Computed values

Formula & Space group & expt. & Method & Result \\
\hline
tetragonal Al$_4$PdRh$_5$ & P4/mmm & - & r2SCAN & convex hull distance ΔE$_{hull}$ 33 meV per atom; cohesive energy 5.48 eV/atom; DOS(E$_F$) 0.48 per eV per atom; band value of the electronic specific heat coefficient 11.3 mJ/(mol K²); mass per unit volume 8.96 g/cm^3 \\
Mg3Al2Si3O12 & Ia-3d & heat capacity = 325.8 J/(mol K) (298.15 K, evaluated compilation) & r2SCAN & constant-volume heat capacity (Cv, 50 K) 22 J/(mol K); constant-volume heat capacity (Cv, 100 K) 96 J/(mol K); constant-volume heat capacity (Cv, 200 K) 236 J/(mol K); constant-volume heat capacity (Cv, 298 K) 326 J/(mol K); constant-volume heat capacity (Cv, 600 K) 436 J/(mol K); constant-volume heat capacity (Cv, 1000 K) 474 J/(mol K) \\
triclinic Ti$_8$Sr$_{16}$O$_{31}$ & P$\bar{1}$ & - & r²SCAN+U & convex hull distance ΔE$_{hull}$ 10 meV per atom; DOS(E$_F$) 0.016 per eV per atom; band value of the electronic specific heat coefficient 2.2 mJ/(mol K²); mass per unit volume 4.96 g/cm^3 \\
tetragonal RuLaGe & P4/nmm & - & PBEsol+DMFT & Sommerfeld coefficient γ 5.697 mJ/(mol K²) \\
MgTaPt6 & P4/mmm & - & r2SCAN & convex hull distance ΔE$_{hull}$ 0.0 meV per atom; cohesive energy 6.24 eV/atom; DOS(E$_F$) 0.48 per eV per atom; band value of the electronic specific heat coefficient 9.04 mJ/(mol K²); mass per unit volume 18.57 g/cm^3; spin-orbit-corrected formation energy per atom -0.742 eV/atom \\
Li2PdAl & F-43m & - & r2SCAN & convex hull distance ΔE$_{hull}$ 11 meV per atom; cohesive energy 3.23 eV/atom; DOS(E$_F$) 0.35 per eV per atom; band value of the electronic specific heat coefficient 3.28 mJ/(mol K²); mass per unit volume 4.38 g/cm^3 \\
DyCu3Mn4O12 & Im-3 & - & r²SCAN+U & convex hull distance ΔE$_{hull}$ 9 meV per atom; DOS(E$_F$) 0.17 per eV per atom; band value of the electronic specific heat coefficient 8.0 mJ/(mol K²); mass per unit volume 6.66 g/cm^3; M$_{tot}$ (excl. 4f) 10.00 μB per formula unit \\
monoclinic Al$_2$Ni$_8$Si & C2/m & - & r2SCAN & convex hull distance ΔE$_{hull}$ 77 meV per atom; cohesive energy 4.84 eV/atom; DOS(E$_F$) 0.77 per eV per atom; band value of the electronic specific heat coefficient 20.0 mJ/(mol K²); mass per unit volume 7.64 g/cm^3 \\